{"formula": "Rh3PtAl4", "sg": "Pmmm", "xc": "GGA-PBEsol", "K0 [GPa]": 210}
{"formula": "C8H5NO6", "sg": "C2/c", "xc": "r2SCAN+rVV10", "K0 [GPa]": 17}
{"formula": "Zr2InN", "sg": "R3m", "xc": "MACE-MPA-0 (machine-learned potential)", "K0 [GPa]": 144}
{"formula": "Fe₂Ti₅C₅Sb", "sg": "P4/mmm, tetragonal", "xc": "GGA-PBEsol", "K0 [GPa]": 226}
{"formula": "MgRuGe2O6", "sg": "C2/m", "xc": "MACE-MPA-0 (machine-learned potential)", "K0 [GPa]": 90}
{"formula": "Y2Si2O7", "sg": "Pnma", "xc": "r²SCAN", "K0 [GPa]": 120, "experiment": "Y2Si2O7 (γ, P21/c): bulk modulus 112 GPa (ceramic)"}
{"formula": "CuZr₃N", "sg": "Cmcm, orthorhombic", "xc": "r²SCAN", "K0 [GPa]": 153}
{"formula": "AlNb₆C₄", "sg": "Cmcm, orthorhombic", "xc": "r²SCAN", "K0 [GPa]": 233}
{"formula": "Pb₂Cd₂SbP₃", "sg": "C2, monoclinic", "xc": "r2SCAN+rVV10", "K0 [GPa]": 53}
{"formula": "manganese aluminum oxide", "sg": "Imma, orthorhombic", "xc": "r2SCAN+U", "K0 [GPa]": 206, "experiment": "MnAl2O4 (Fd-3m): bulk modulus 200 GPa (single crystal, Brillouin scattering)"}
{"formula": "CrRu₂Sb", "sg": "Fm3̄m, cubic", "xc": "r²SCAN", "K0 [GPa]": 216}
{"formula": "AgAlSiSe4", "sg": "I-4", "xc": "r2SCAN+rVV10", "K0 [GPa]": 39}
{"formula": "Sc7Au3N2", "sg": "Cmmm", "xc": "r²SCAN", "K0 [GPa]": 124}
{"formula": "FeTlC₃O₄N", "sg": "P2₁3, cubic", "xc": "r²SCAN", "K0 [GPa]": 12}
{"formula": "Ca₂RbO₆I", "sg": "R3̄, rhombohedral", "xc": "GGA-PBEsol", "K0 [GPa]": 66}
{"formula": "Ru₂TiCrSrBa₂KO₁₂", "sg": "R3m, rhombohedral", "xc": "r²SCAN", "K0 [GPa]": 133}
{"formula": "Ba3Lu2O6", "sg": "I4/mmm", "xc": "MACE-MPA-0 (machine-learned potential)", "K0 [GPa]": 86}
{"formula": "Zn₃TeSe₂", "sg": "Cc, monoclinic", "xc": "r2SCAN+rVV10", "K0 [GPa]": 62}
{"formula": "Cs4Br3I", "sg": "Cmmm", "xc": "PET-MAD-S 1.6 (machine-learned potential)", "K0 [GPa]": 10}
{"formula": "SnInO₂F", "sg": "P4mm, tetragonal", "xc": "r2SCAN+rVV10", "K0 [GPa]": 68}
{"formula": "Hf₅B₆", "sg": "Cmmm, orthorhombic", "xc": "r²SCAN", "K0 [GPa]": 215}
{"formula": "AgRh₂Ca₄", "sg": "I4/mmm, tetragonal", "xc": "r²SCAN", "K0 [GPa]": 51}
{"formula": "Al₆Zr₂Y", "sg": "P6/mmm, hexagonal", "xc": "r²SCAN", "K0 [GPa]": 102}
{"formula": "In₂HgTe₄", "sg": "I4̄2m, tetragonal", "xc": "RPBE", "K0 [GPa]": 17, "experiment": "bulk modulus 29.9 GPa (defect stannite, single crystal, 77 K, ultrasonic)"}
{"formula": "AlAg₃La", "sg": "I4mm, tetragonal", "xc": "r²SCAN", "K0 [GPa]": 75}
{"formula": "La3AgAu2", "sg": "P4/mmm", "xc": "r²SCAN", "K0 [GPa]": 65}
{"formula": "In₈Ag₃Sr₃", "sg": "Immm, orthorhombic", "xc": "r2SCAN+rVV10", "K0 [GPa]": 53}
{"formula": "VTi₃Ge₂C₂", "sg": "P3m1, trigonal", "xc": "r²SCAN", "K0 [GPa]": 172}
{"formula": "Pd2GaAl8", "sg": "C2/m", "xc": "r²SCAN", "K0 [GPa]": 105}
{"formula": "AlInTaHf", "sg": "P4mm, tetragonal", "xc": "PET-OMat-S (machine-learned potential)", "K0 [GPa]": 119}
{"formula": "Sn₂AuSe₄", "sg": "Cc, monoclinic", "xc": "r2SCAN+rVV10", "K0 [GPa]": 49}
{"formula": "VMn3Co4", "sg": "I4/mmm", "xc": "r²SCAN", "K0 [GPa]": 178}